First-principles data

MgAg2SiS4 (P-42m) was studied in DFT (PBEsol), where its lowest optical phonon at the zone centre (negative if imaginary) equals 27.79 cm⁻¹, its mean linear thermal expansion coefficient at 300 K equals 3.749 10⁻⁶/K, its mean Grüneisen parameter at 300 K equals 0.437, its heat capacity at constant pressure at 300 K equals 176.80 J/(mol K) and its entropy at 298.15 K equals 258.00 J/(mol K).
Within DFT (PBEsol), CuPdSb2 (P-3m1) is found to have a lowest optical phonon at the zone centre (negative if imaginary) of 93.75 cm⁻¹, a mean linear thermal expansion coefficient at 300 K of 13.14 10⁻⁶/K, a thermal expansion coefficient across the c axis at 300 K of 13.87 10⁻⁶/K, a thermal expansion coefficient along the c axis at 300 K of 11.69 10⁻⁶/K, a mean Grüneisen parameter at 300 K of 1.998 and a heat capacity at constant pressure at 300 K of 100.08 J/(mol K).
Within PET-OMAD-S (machine-learned potential), Hf2N2O (I4/mmm) is found to have a lowest optical phonon at the zone centre (negative if imaginary) of 165.7 cm⁻¹, a mean linear thermal expansion coefficient at 300 K of 0.538 10⁻⁶/K, a mean Grüneisen parameter at 300 K of 0.144, a heat capacity at constant pressure at 300 K of 94.50 J/(mol K) and an entropy at 298.15 K of 107.90 J/(mol K).
aluminum arsenide (AlAs) (P4_2/mnm) was studied in DFT (r2SCAN), where its lowest optical phonon at the zone centre (negative if imaginary) equals 22.83 cm⁻¹, its mean linear thermal expansion coefficient at 300 K equals 3.950 10⁻⁶/K, its heat capacity at constant pressure at 300 K equals 44.14 J/(mol K) and its entropy at 298.15 K equals 54.46 J/(mol K). As measured, AlAs (F-43m) has a heat capacity of 46 J/(mol K) (single crystal). As measured, AlAs (cubic, F-43m) has a standard entropy of 60.2 J/(mol K) (298 K). As measured, AlAs (sphalerite, F-43m) has a linear thermal expansion coefficient of 5.2 10⁻⁶/K (300 to 1100 K, mean, from lattice parameter data).
Ag2YMg (Fm-3m) was studied in PET-OMAD-S (machine-learned potential), where its lowest optical phonon at the zone centre (negative if imaginary) equals 78.15 cm⁻¹, its mean linear thermal expansion coefficient at 300 K equals 17.77 10⁻⁶/K, its mean Grüneisen parameter at 300 K equals 1.899, its heat capacity at constant pressure at 300 K equals 99.20 J/(mol K) and its entropy at 298.15 K equals 167.44 J/(mol K).
In3PAsSb (Cm) was studied in PET-OMAD-S (machine-learned potential), where its lowest optical phonon at the zone centre (negative if imaginary) equals 45.96 cm⁻¹, its mean linear thermal expansion coefficient at 300 K equals 4.755 10⁻⁶/K, its mean Grüneisen parameter at 300 K equals 0.554, its heat capacity at constant pressure at 300 K equals 141.84 J/(mol K) and its entropy at 298.15 K equals 235.26 J/(mol K).
lutetium(III) selenide (Lu2Se3) (C2/m) was studied in PET-OMAD-S (machine-learned potential), where its lowest optical phonon at the zone centre (negative if imaginary) equals 44.77 cm⁻¹, its mean linear thermal expansion coefficient at 300 K equals 18.24 10⁻⁶/K, its mean Grüneisen parameter at 300 K equals 1.278, its heat capacity at constant pressure at 300 K equals 123.85 J/(mol K) and its entropy at 298.15 K equals 219.00 J/(mol K).
Within DFT (r2SCAN), gallium orthoarsenate (GaAsO4) (C222_1) is found to have a lowest optical phonon at the zone centre (negative if imaginary) of 72.25 cm⁻¹, a mean linear thermal expansion coefficient at 300 K of 14.33 10⁻⁶/K, a mean Grüneisen parameter at 300 K of 0.389, a heat capacity at constant pressure at 300 K of 106.20 J/(mol K) and an entropy at 298.15 K of 121.62 J/(mol K). When GaAsO4 (P3121) is measured, the heat capacity is 118.26 J/(mol K) (298 K).
Within PET-OMAD-S (machine-learned potential), titanium orthosilicate (TiSiO4) (P2/c) is found to have a lowest optical phonon at the zone centre (negative if imaginary) of 172.9 cm⁻¹, a mean linear thermal expansion coefficient at 300 K of 5.842 10⁻⁶/K, a mean Grüneisen parameter at 300 K of 1.421, a heat capacity at constant pressure at 300 K of 101.10 J/(mol K) and an entropy at 298.15 K of 73.74 J/(mol K).
In2BaP2 (R-3m) was studied in DFT (PBEsol), where its lowest optical phonon at the zone centre (negative if imaginary) equals 57.16 cm⁻¹, its mean linear thermal expansion coefficient at 300 K equals 10.24 10⁻⁶/K, its thermal expansion coefficient across the c axis at 300 K equals 8.566 10⁻⁶/K, its thermal expansion coefficient along the c axis at 300 K equals 13.57 10⁻⁶/K, its mean Grüneisen parameter at 300 K equals 1.143 and its heat capacity at constant pressure at 300 K equals 118.50 J/(mol K).
Within PET-OMAD-S (machine-learned potential), TaHf3C4 (Pmmm) is found to have a lowest optical phonon at the zone centre (negative if imaginary) of 116.5 cm⁻¹, a mean linear thermal expansion coefficient at 300 K of 5.940 10⁻⁶/K, a mean Grüneisen parameter at 300 K of 1.709, a heat capacity at constant pressure at 300 K of 151.44 J/(mol K) and an entropy at 298.15 K of 162.24 J/(mol K).
GaAl2P3 (Immm) was studied in DFT (PBEsol), where its lowest optical phonon at the zone centre (negative if imaginary) equals 103.7 cm⁻¹, its mean linear thermal expansion coefficient at 300 K equals 14.43 10⁻⁶/K, its mean Grüneisen parameter at 300 K equals 1.895, its heat capacity at constant pressure at 300 K equals 142.98 J/(mol K) and its entropy at 298.15 K equals 182.22 J/(mol K).
Within DFT (PBEsol), InSc2N3 (P2_1/m) is found to have a lowest optical phonon at the zone centre (negative if imaginary) of 111.4 cm⁻¹, a mean linear thermal expansion coefficient at 300 K of 8.849 10⁻⁶/K, a mean Grüneisen parameter at 300 K of 1.894, a heat capacity at constant pressure at 300 K of 120.48 J/(mol K) and an entropy at 298.15 K of 113.28 J/(mol K).
MoNb (Imma) was studied in DFT (PBEsol), where its lowest optical phonon at the zone centre (negative if imaginary) equals 186.9 cm⁻¹, its mean linear thermal expansion coefficient at 300 K equals 5.482 10⁻⁶/K, its mean Grüneisen parameter at 300 K equals 1.591, its heat capacity at constant pressure at 300 K equals 47.52 J/(mol K) and its entropy at 298.15 K equals 58.02 J/(mol K).
BiTaTi2 (P4/mmm) was studied in DFT (PBEsol), where its lowest optical phonon at the zone centre (negative if imaginary) equals 102.6 cm⁻¹, its mean linear thermal expansion coefficient at 300 K equals 9.953 10⁻⁶/K, its thermal expansion coefficient across the c axis at 300 K equals 8.128 10⁻⁶/K, its thermal expansion coefficient along the c axis at 300 K equals 13.60 10⁻⁶/K, its mean Grüneisen parameter at 300 K equals 1.818 and its heat capacity at constant pressure at 300 K equals 98.00 J/(mol K).
Within DFT (r2SCAN), InCuNi2 (P4/mmm) is found to have a lowest optical phonon at the zone centre (negative if imaginary) of 128.8 cm⁻¹, a mean linear thermal expansion coefficient at 300 K of 13.39 10⁻⁶/K, a mean Grüneisen parameter at 300 K of 2.123, a heat capacity at constant pressure at 300 K of 97.84 J/(mol K) and an entropy at 298.15 K of 133.28 J/(mol K).
Within DFT (PBEsol), In2PSb (C2/m) is found to have a lowest optical phonon at the zone centre (negative if imaginary) of 78.72 cm⁻¹, a mean linear thermal expansion coefficient at 300 K of 17.80 10⁻⁶/K, a mean Grüneisen parameter at 300 K of 2.079, a heat capacity at constant pressure at 300 K of 101.12 J/(mol K) and an entropy at 298.15 K of 176.60 J/(mol K).
Within DFT (r2SCAN), In4As3Bi (P-43m) is found to have a lowest optical phonon at the zone centre (negative if imaginary) of 40.90 cm⁻¹, a mean linear thermal expansion coefficient at 300 K of 5.721 10⁻⁶/K, a mean Grüneisen parameter at 300 K of 0.673, a heat capacity at constant pressure at 300 K of 192.48 J/(mol K) and an entropy at 298.15 K of 331.84 J/(mol K).
Within DFT (PBEsol), LiRbSe (P4/nmm) is found to have a lowest optical phonon at the zone centre (negative if imaginary) of 68.27 cm⁻¹, a mean linear thermal expansion coefficient at 300 K of 28.61 10⁻⁶/K, a thermal expansion coefficient across the c axis at 300 K of 29.78 10⁻⁶/K, a thermal expansion coefficient along the c axis at 300 K of 26.28 10⁻⁶/K, a mean Grüneisen parameter at 300 K of 1.355 and a heat capacity at constant pressure at 300 K of 72.51 J/(mol K).
Within DFT (PBEsol), HfSc2SrO6 (P-3m1) is found to have a lowest optical phonon at the zone centre (negative if imaginary) of 58.30 cm⁻¹, a mean electronic relative permittivity of 4.345, a mean linear thermal expansion coefficient at 300 K of 7.476 10⁻⁶/K, a mean Grüneisen parameter at 300 K of 1.391, a heat capacity at constant pressure at 300 K of 198.9 J/(mol K) and an entropy at 298.15 K of 213.2 J/(mol K).
Within DFT (PBEsol), Pt3Rh (Pmmm) is found to have a lowest optical phonon at the zone centre (negative if imaginary) of 83.64 cm⁻¹, a mean linear thermal expansion coefficient at 300 K of 8.039 10⁻⁶/K, a mean Grüneisen parameter at 300 K of 2.467, a heat capacity at constant pressure at 300 K of 102.44 J/(mol K) and an entropy at 298.15 K of 152.72 J/(mol K).
α-titanium (Ti) (P6_3/mmc) was studied in DFT (r2SCAN), where its lowest optical phonon at the zone centre (negative if imaginary) equals 147.2 cm⁻¹, its mean linear thermal expansion coefficient at 300 K equals 7.160 10⁻⁶/K, its mean Grüneisen parameter at 300 K equals 1.099, its heat capacity at constant pressure at 300 K equals 24.10 J/(mol K) and its entropy at 298.15 K equals 30.62 J/(mol K). Measurements on it find a linear thermal expansion coefficient of 8.5 10⁻⁶/K (hexagonal), a Grüneisen parameter of 1.25, a heat capacity of 24.9 J/(mol K) (alpha, hexagonal, 288 K, commercially pure) and a standard entropy of 30.6 J/(mol K) (298 K).
Within DFT (r2SCAN), SnCuLa (F-43m) is found to have a lowest optical phonon at the zone centre (negative if imaginary) of 131.4 cm⁻¹, a mean linear thermal expansion coefficient at 300 K of 12.58 10⁻⁶/K, a mean Grüneisen parameter at 300 K of 1.658, a heat capacity at constant pressure at 300 K of 74.43 J/(mol K) and an entropy at 298.15 K of 123.87 J/(mol K).
AlMg3B8 (P6/mmm) was studied in PET-OMAD-S (machine-learned potential), where its lowest optical phonon at the zone centre (negative if imaginary) equals 108.2 cm⁻¹, its mean linear thermal expansion coefficient at 300 K equals 9.398 10⁻⁶/K, its mean Grüneisen parameter at 300 K equals 1.504, its heat capacity at constant pressure at 300 K equals 193.9 J/(mol K) and its entropy at 298.15 K equals 150.4 J/(mol K).
InCu3 (Pm-3m) was studied in PET-OMAD-S (machine-learned potential), where its lowest optical phonon at the zone centre (negative if imaginary) equals 114.3 cm⁻¹, its mean linear thermal expansion coefficient at 300 K equals 18.77 10⁻⁶/K, its mean Grüneisen parameter at 300 K equals 2.235, its heat capacity at constant pressure at 300 K equals 99.92 J/(mol K) and its entropy at 298.15 K equals 155.00 J/(mol K).
hexagonal chromium disilicide (CrSi2) was studied in DFT (PBEsol), where its lowest optical phonon at the zone centre (negative if imaginary) equals 205.3 cm⁻¹, its mean linear thermal expansion coefficient at 300 K equals 7.530 10⁻⁶/K, its thermal expansion coefficient across the c axis at 300 K equals 8.126 10⁻⁶/K, its thermal expansion coefficient along the c axis at 300 K equals 6.338 10⁻⁶/K, its mean Grüneisen parameter at 300 K equals 1.646 and its heat capacity at constant pressure at 300 K equals 61.38 J/(mol K). Experiment gives CrSi2 (P6222) a linear thermal expansion coefficient of 13 10⁻⁶/K (hexagonal), a linear thermal expansion coefficient of 9.2 10⁻⁶/K (in the basal plane, 293 to 873 K), a linear thermal expansion coefficient of 7.4 10⁻⁶/K (along c, 293 to 873 K), a Grüneisen parameter of 2 (295 K, approximate) and a heat capacity of 63.75 J/(mol K) (300 K).
Within PET-OMAD-S (machine-learned potential), BiInS2 (R3m) is found to have a lowest optical phonon at the zone centre (negative if imaginary) of 45.59 cm⁻¹, a mean linear thermal expansion coefficient at 300 K of 19.26 10⁻⁶/K, a mean Grüneisen parameter at 300 K of 1.364, a heat capacity at constant pressure at 300 K of 98.76 J/(mol K) and an entropy at 298.15 K of 178.44 J/(mol K).
Within DFT (r2SCAN), hafnium monoboride (HfB) (Cmcm) is found to have a lowest optical phonon at the zone centre (negative if imaginary) of 168.0 cm⁻¹, a mean linear thermal expansion coefficient at 300 K of 5.830 10⁻⁶/K, a mean Grüneisen parameter at 300 K of 1.403, a heat capacity at constant pressure at 300 K of 40.12 J/(mol K) and an entropy at 298.15 K of 43.80 J/(mol K).
Al4InN5 (I-4) was studied in DFT (PBEsol), where its lowest optical phonon at the zone centre (negative if imaginary) equals 196.4 cm⁻¹, its mean electronic relative permittivity equals 5.180, its mean linear thermal expansion coefficient at 300 K equals 3.321 10⁻⁶/K, its mean Grüneisen parameter at 300 K equals 0.784, its heat capacity at constant pressure at 300 K equals 162.3 J/(mol K) and its entropy at 298.15 K equals 125.9 J/(mol K). As measured, Al0.8In0.2N (alloy, P63mc) has an electronic permittivity of 4.8 (film, along c, 300 K, spectroscopic ellipsometry).
Within PET-OMAD-S (machine-learned potential), In5P2As2Sb (I-4m2) is found to have a lowest optical phonon at the zone centre (negative if imaginary) of 36.56 cm⁻¹, a mean linear thermal expansion coefficient at 300 K of 2.757 10⁻⁶/K, a mean Grüneisen parameter at 300 K of 0.326, a heat capacity at constant pressure at 300 K of 234.8 J/(mol K) and an entropy at 298.15 K of 385.2 J/(mol K).
Ga2Te3 (Imm2) was studied in PET-OMAD-S (machine-learned potential), where its lowest optical phonon at the zone centre (negative if imaginary) equals 32.37 cm⁻¹, its mean linear thermal expansion coefficient at 300 K equals 6.782 10⁻⁶/K, its mean Grüneisen parameter at 300 K equals 0.405, its heat capacity at constant pressure at 300 K equals 120.65 J/(mol K) and its entropy at 298.15 K equals 217.70 J/(mol K). Experiment gives Ga2Te3 (F-43m) a linear thermal expansion coefficient of 8.3 10⁻⁶/K (300 K). Experiment gives Ga2Te3 (cubic zinc blende with disordered cation vacancies, F-43m) a heat capacity of 125.1 J/(mol K) (powder, 298 K, Tian-Calvet and relaxation calorimetry) and a standard entropy of 214.2 J/(mol K) (powder, 298 K, integration of measured heat capacity).
Mo3Nb (P4/mmm) was studied in DFT (PBEsol), where its lowest optical phonon at the zone centre (negative if imaginary) equals 171.0 cm⁻¹, its mean linear thermal expansion coefficient at 300 K equals 5.130 10⁻⁶/K, its thermal expansion coefficient across the c axis at 300 K equals 4.967 10⁻⁶/K, its thermal expansion coefficient along the c axis at 300 K equals 5.457 10⁻⁶/K, its mean Grüneisen parameter at 300 K equals 1.604 and its heat capacity at constant pressure at 300 K equals 94.60 J/(mol K).